DFT results

- CdSc2SeS3 (R-3m): r2SCAN+rVV10 cell volume per atom 22.8 Å3/atom
- YPdSn (P-62m): r2SCAN Y-4d N(E_F) per eV per Y atom 0.42, Pd-4d N(E_F) per eV per Pd atom 0.13, Sn-5s N(E_F) per eV per Sn atom 0.033, Sn-5p N(E_F) per eV per Sn atom 0.23
- Ca6SnO8 (Fm-3m): a hybrid's calculation of manganese's light (HSE06 ΔSCF on r2SCAN+U's structure, scaled to measurement) Mn²⁺ emission energy 2.115 eV
- orthorhombic strontium indate (001)/cubic aluminum phosphide (110): r2SCAN+rVV10 work of separation per unit area 1.04 J/m^2, minimum atom–atom distance between film and substrate 1.70 Å, dipole-induced potential shift at the interface -1.17 eV
- cubic tantalum (100)/monoclinic Ag2SiS3 (001): r2SCAN+rVV10 minimum atom–atom distance between film and substrate 2.46 Å, dipole-induced potential shift at the interface -0.74 eV
- Pb2FeAsO6 (Fm-3m): PBEsol+DMFT (remark: not the ground state) maximum dynamically screened moment of a d shell in the paramagnetic state 4.682 Bohr magnetons, maximum equal-time d-shell moment 4.713 Bohr magnetons
- monoclinic tantalum triselenide (001)/cubic indium oxide (100): r2SCAN+rVV10 (remark: this method failed a lab check: work of separation) work of separation per unit area 0.887 J/m^2
- C21H34O4SSi (P1): r2SCAN+rVV10 avg. Bader charge (H) 0.04 e, avg. Bader charge (Si) 3.01 e, avg. Bader charge (C) -0.08 e, avg. Bader charge (O) -1.33 e, avg. Bader charge (S) 2.58 e